DFT results

## CdZn₂Se₃ (P3m1), pressure: 4.5 GPa
GW (G0W0 from r2SCAN) results
computed band-gap energy: 2.17 eV

## AcNiGa₂ (Cmmm)
r2SCAN meta-GGA results
computed band-gap energy: 0.00 eV

## CuPdTeO₆ (C2/c)
HSE06 hybrid DFT results
computed band-gap energy: 2.66 eV

## wurtzite zinc(II) oxide
HSE06 hybrid DFT results
computed band-gap energy: 2.51 eV
experiment: band gap 3.2 eV (300 K)

## TaRu5Si4 (P4/mmm), at 8 GPa
HSE06 hybrid DFT results
computed band-gap energy: 0.00 eV

## Mg2AuInS4 (Fmm2)
HLE17 results
computed band-gap energy: 2.01 eV

## Be₃Hg₂SSe₄ (R3m)
r2SCAN+SOC results
computed band-gap energy: 0.17 eV

## hexagonal erbium manganite (P6₃cm)
r2SCAN+U results
remark: 4f levels left out
computed band-gap energy: 1.33 eV
experiment: optical gap 1.35 eV (powder, absorption edge)

## Ta₂V₂WMo (P4mm)
HISS results
computed band-gap energy: 0.00 eV

## Ba₇Mn(BO₃)₆ (R-3)
HSE06 hybrid DFT results
computed band-gap energy: 3.01 eV

## AgTi₄ (R-3m), cell parameters taken from AgAl₄
r2SCAN+D3(BJ) results
computed band-gap energy: 0.00 eV

## Cs₃AlSb₂ (Ibam)
HSE06 hybrid DFT results
computed band-gap energy: 1.23 eV